α-N (Pa$\bar{3}$, #205); HSE06+BSE; binding energy E$_{b}$ of the lowest-energy direct exciton: 6.441 eV; refractive index at 589 nm including excitonic effects: 1.395 [experimental value: N2 (Pa-3): refractive index 1.252 (film, at 670 nm, 19 K, two-angle laser interferometry)]
CO$_{2}$-I, at 3 GPa; G0W0+BSE; binding energy E$_{b}$ of the lowest-energy direct exciton: 4.232 eV; refractive index at 589 nm including excitonic effects: 1.501 [experimental value: CO2 (solid, Pa-3) at ambient pressure: refractive index 1.41 (at 589 nm)]
TlVF$_{8}$ (Amm2, #38), +2% uniaxial strain along [001], other dimensions held; G0W0+BSE; binding energy E$_{b}$ of the lowest-energy direct exciton: 2.362 eV; energy of the lowest optically active exciton: 3.531 eV
Rb2CsNbO4 (I-42m); G0W0+BSE; binding energy E$_{b}$ of the lowest-energy direct exciton: 0.856 eV; refractive index at 589 nm including excitonic effects: 1.712